First-principles data

Measurements on unstrained CuInS2 (I-42d) find a volume of 21.22 Å³/atom (diffraction). WC gives CuAu-ordered copper indium disulfide (P-4m2, no. 115) (uniaxial strain ε = +1% along [110]) a mean atomic volume of 20.9 A^3/atom. GAM predicts that ZnRu2Y3 (P4/mmm, no. 123) has a mean atomic volume of 21.4 A^3/atom. PET-OMat-S (machine-learned potential) gives VRuNiAu (Pmmm) a mean atomic volume of 13.7 A^3/atom. r2SCAN meta-GGA gives IrRh4La7 (Cm, no. 8) a mean atomic volume of 27.9 A^3/atom.